Simulation summary

Within DFT-PBEsol, Mn$_3$Pt$_{12}$Cu (space group P4/mmm) is found to have an average volume per atom of 14.4 Å^3/atom.
SnP$_2$O$_7$ (space group P6$_3$/m) was studied in DFT-HSE06, where its average volume per atom equals 13.9 Å^3/atom. When SnP2O7 (Pa-3) is measured, the volume is 14.04 Å³/atom (diffraction).
alpha-KrF2 (space group I4/mmm) (at 2 GPa) was studied in HSE06+D3, where its average volume per atom equals 17.3 Å^3/atom.
Within r2SCAN+rVV10, YScHfSe$_5$ (space group Fddd) is found to have an average volume per atom of 26.4 Å^3/atom.
Within r2SCAN+rVV10, Mg$_5$O(OH)$_8$ (space group P$\bar{3}$m1) is found to have an average volume per atom of 8.0 Å^3/atom.
Within DFT-HSE06, Nb$_2$PtAu (space group P4/mmm) is found to have an average volume per atom of 16.6 Å^3/atom.
Within DFT (LDA), Ca2Mg4SSe5 (space group P-1) is found to have an average volume per atom of 21.3 Å^3/atom.
Within DFT (LDA), BaMgIn$_3$ (space group I$\bar{4}$m2) (at 3 GPa) is found to have an average volume per atom of 25.9 Å^3/atom.